Simulation summary

r²SCAN run on HfTa5C4 (space group C2/m) finished: unscreened Drude plasma frequency ħω_p = 3.21 eV, minimum unscreened plasma energy over polarizations = 2.28 eV, lowest plasmon energy = 22.74 eV, solar absorptance at zero transmittance = 47 %, visible light transmittance of a 10 nm film = 24 %, width of the photon-energy range with hyperbolic dispersion = 0.00 eV
PBEsol run on RbCaH2F (space group P4/mmm), +1.6% uniaxial strain along [100] finished: strain energy Es = 0.731 meV per atom, uniaxial stress σ (positive in tension) = 0.812 GPa
r²SCAN run on Ba4YPd3O12 (space group R-3m) finished: orbital-resolved DOS at EF for Ba 5d (eV⁻¹ per Ba atom) = 0.070, orbital-resolved DOS at EF for Y 4d (eV⁻¹ per Y atom) = 0.021, orbital-resolved DOS at EF for Pd 4d (eV⁻¹ per Pd atom) = 0.86, orbital-resolved DOS at EF for O 2p (eV⁻¹ per O atom) = 0.47
r²SCAN run on YSnF7 (space group P21) (remark: signs depend on the cell's orientation) finished: piezoelectric tensor component e34 = 0.02 C m⁻², piezoelectric tensor component e36 = -0.05 C m⁻²
PBEsol run on WV2O6 (space group P42/mnm), (100) surface, 7.0 Å film finished: surface energy = 0.99 J/m²
PBEsol run on Na4Ta3NbO12 (space group Im-3m) (remark: doubtful) finished: me* = 0.39 m0
PBEsol+DMFT run on HfNbVTe6 (space group P3m1) finished: maximum long-time d-shell magnetic moment in the paramagnetic phase = 1.433 μ_B, largest instantaneous d-electron local moment = 2.286 μ_B, effective mass enhancement = 1.855
PBEsol+DMFT run on Cr3FeS4 (space group I-42m), on the lattice of Cu3FeS4 finished: maximum long-time d-shell magnetic moment in the paramagnetic phase = 3.121 μ_B, largest instantaneous d-electron local moment = 3.466 μ_B
r²SCAN run on KRb3SeTe (space group R3m) (remark: doubtful) finished: direction-averaged hole mass mh (harmonic mean) = 2.751 m0
r2SCAN+rVV10 run on strontium arsenide (space group I-42d) finished: me* = 0.23 m0
r²SCAN run on rhombohedral lithium tantalate, Br diffusing interstitially, 1+ charge state finished: migration energy barrier along the [1 2 -1] direction = 1.25 eV, upper bound to the energy barrier for migration in three dimensions = 1.34 eV
HISS run on V5Mo (space group P-3m1), +1.2% biaxial strain in the (0001) plane (remark: doubtful: it relaxed to a cell whose proportions differ from the given one's by over 8%) finished: softest optical mode frequency at q = 0 (negative if unstable) = 133.8 1/cm
r2SCAN+U run on SrCu3Rh4O12 (space group Im-3) finished: intensity reflection coefficient at 450 nm = 37 %, intensity reflection coefficient at 550 nm = 36 %, intensity reflection coefficient at 633 nm = 33 %, intensity reflection coefficient at 650 nm = 33 %
r2SCAN+rVV10 run on Na4LaAc3Te8 (space group R-3m) finished: E_above_hull = 2 meV per atom, E_coh = 4.17 eV atom⁻¹, density = 5.61 g/cc, formation energy with SOC = -1.641 eV atom⁻¹
r2SCAN with HSE06's shift run on amorphous Si64B24Al7Na5 oxide (remark: a learned potential made the glass) finished: theoretical Tauc gap = 7.67 eV, refractive index at 633 nm = 1.460
r²SCAN run on MgHfCoRh (space group F-43m) (remark: metallic, and in good metals electrons carry most of the heat) finished: bulk modulus divided by modulus of rigidity = 2.13, longitudinal speed of sound = 4.76 km s⁻¹, shear-wave speed cs = 2.56 km s⁻¹, average sound velocity = 2.86 km s⁻¹, Debye temperature θD = 343 K, κ_min = 0.89 W m⁻¹ K⁻¹
r2SCAN+rVV10 run on Ge3Pb5 (space group Fmm2) finished: DOS near EF (about ±0.2 eV) = 0.218 states/eV per atom
RPA@r2SCAN run on AuAlS2 (space group P3m1) finished: formation energy = -0.79 eV atom⁻¹
r2SCAN+U run on Cu2RhO2(SeO4) (space group C2/c) finished: plasma frequency = 0.93 eV, Fermi-surface rms average of vF = 0.94 ×10⁵ m/s, electrical resistivity times electron MFP = 57.0 ×10⁻¹⁶ Ω m², lowest Drude plasma frequency = 0.64 eV, largest principal value of ωp = 1.21 eV, product of bulk resistivity and mean free path (ρ0λ) along the optimal axis = 35.2 ×10⁻¹⁶ Ω m²
r2SCAN with HSE06 band edges run on Ca3Ga2P4 (space group C2/c), P-site vacancy (V(P)), 8f site at (0.15, 0.09, 0.94) (remark: further charges may be stable) finished: ZPL for capture of a valence-band hole (initial charge state -1) = 0.85 eV, E_rel (h⁺ capture at q = -1) = 0.32 eV, mean phonon energy of the q → q + 1 hole-capture transition with q = -1 = 28 meV, S (Huang–Rhys, lower bound) for h⁺ capture at q = -1 = 11.3, classical activation barrier to radiationless hole capture at a centre of charge -1 = 0.22 eV, free-to-bound emission peak (radiative hole capture, initial q = -1) = 0.53 eV
r2SCAN+rVV10 with HSE06 band edges run on AuPS4 (space group P-1), Se on S's site, site 2i at 0.33 0.97 0.83, in the growth that favours it most finished: defect formation energy at the valence band maximum (q = 0) = 0.05 eV
r²SCAN run on WMo2Ru5 (space group Fmm2) finished: principal component of the electric field gradient at the tungsten site = -8.13 ×10²¹ V/m², quadrupole asymmetry parameter for tungsten = 0.76, principal component of the electric field gradient at the molybdenum site = 2.49 ×10²¹ V/m², quadrupole asymmetry parameter for molybdenum = 0.56, abs(CQ) for Mo = 1.32 MHz, highest Mo NQR frequency = 0.376 MHz
AM05 run on Pt16BiSb (space group C2/m) finished: theoretical band gap = 0.00 eV
HSE06 run on Y3RhGa3Si2 (space group P-62m) finished: theoretical band gap = 0.00 eV
r2SCAN+rVV10 run on Ga(100) [Cmce] on GeS(100) [Pnma] finished: minimum atom–atom distance between film and substrate = 2.75 Å, interfacial dipole energy = 0.11 eV
PBEsol+DMFT at 600 K with a fixed double counting run on Co4Ni7Zn (space group P4/mmm), double counting: fixed, kelvin: 600 finished: smaller of the magnetic-ion shares of the valence and conduction band edge states in DMFT, taken as 0 when no gap exists or a wide band sets it = 0.00 %
r2SCAN+rVV10 run on C6H5O4N3 (space group P-1) finished: atomic volume = 9.7 A^3/atom [expt.: volume = 10.06 Å³/atom (85 K, diffraction)]
HSE06 run on Sr6CrTi5IrV11O48 (space group P1) finished: theoretical band gap = 1.78 eV
GW (G₀W₀@r2SCAN) run on anorpiment (arsenic(III) sulfide) finished: theoretical band gap = 2.98 eV [expt.: As2S3 (amorphous): optical gap = 2.5 eV (absorption energy)]
HSE06 run on Hg2SnF8 (space group C2/m) finished: theoretical band gap = 3.37 eV
DD-RSH-CAM run on AuAsOS (space group P21), As-site Se (Se(As)), Wyck. 2a, frac. coords. 0.45 0.39 0.7 finished: transition level ε(+/0) measured from the VBM = 1.46 eV, transition level ε(+/0) measured down from the CBM = 2.10 eV, transition level ε(0/-) measured from the VBM = 1.77 eV, transition level ε(0/-) measured down from the CBM = 1.79 eV
r2SCAN with HSE06 band edges run on La2Zr2O7 (space group Fd-3m), Mg on La's site (remark: further charges may be stable) finished: transition level ε(0/-) measured from the VBM = 0.82 eV, transition level ε(0/-) measured down from the CBM = 4.78 eV